First-principles data

tetragonal ZrGa3 (space group I4/mmm) by r2SCAN meta-GGA -> bulk resistivity at room temperature 13.8 μΩ·cm
cubic LaB6 (space group Pm-3m), uniaxially strained by +3% along [001], zero transverse strain by DFT (PBEsol) -> bulk resistivity at room temperature 8.4 μΩ·cm [observed: unstrained LaB6 (Pm-3m): resistivity = 15 μΩ cm (300 K)]
ε-TiH2 (space group I4/mmm) by r2SCAN meta-GGA -> bulk resistivity at room temperature 21.4 μΩ·cm [observed: TiH2 (Fm-3m): resistivity = 71 μΩ cm (polycrystal, 298 K, AC impedance at 10 Hz)]
TiAgCuAl (space group P4mm) by DFT (PBEsol) -> bulk resistivity at room temperature 18.9 μΩ·cm
trigonal TaMoCN (space group P3m1) by DFT (PBEsol) -> bulk resistivity at room temperature 24.5 μΩ·cm
WC-type MoP by DFT (PBEsol) -> bulk resistivity at room temperature 10.2 μΩ·cm
hexagonal ScS (space group P6_3/mmc) by DFT (PBEsol) -> bulk resistivity at room temperature 26.6 μΩ·cm [observed: ScS (Fm-3m): resistivity = 20 μΩ cm (300 K)]
shandite-type Ni3Sn2S2 (space group R-3m), -0.75% biaxial strain in the (0001) plane by DFT (PBEsol) -> bulk resistivity at room temperature 41.3 μΩ·cm [observed: unstrained Ni3Sn2S2 (R-3m): resistivity = 40 μΩ cm (polycrystal, 98% dense, 300 K, Linseis LSR3-800)]
trigonal Ni2Ga3 (space group P-3m1) by r2SCAN meta-GGA -> bulk resistivity at room temperature 7.0 μΩ·cm
orthorhombic SrZn2 (space group Imma) by DFT (PBEsol) -> bulk resistivity at room temperature 40.6 μΩ·cm
rhombohedral Hf2GeTe2 (space group R-3m) by r2SCAN meta-GGA -> bulk resistivity at room temperature 23.3 μΩ·cm
A15 V3Ir (space group Pm-3n) by DFT (PBEsol) -> bulk resistivity at room temperature 23.1 μΩ·cm
hexagonal Hf2InB2 (space group P6_3/mmc) by DFT (PBEsol) -> bulk resistivity at room temperature 15.5 μΩ·cm
IrRhCu2 (space group P3m1) by DFT (PBEsol) -> bulk resistivity at room temperature 12.3 μΩ·cm
tetragonal Ag2InAu (space group P4/mmm) by DFT (PBEsol) -> bulk resistivity at room temperature 6.1 μΩ·cm
rock-salt LaS (space group Fm-3m), +2% biaxial strain in the (001) plane, other dimensions held by DFT (PBEsol) -> bulk resistivity at room temperature 16.2 μΩ·cm [observed: unstrained LaS (cubic, Fm-3m): resistivity = 25 μΩ cm]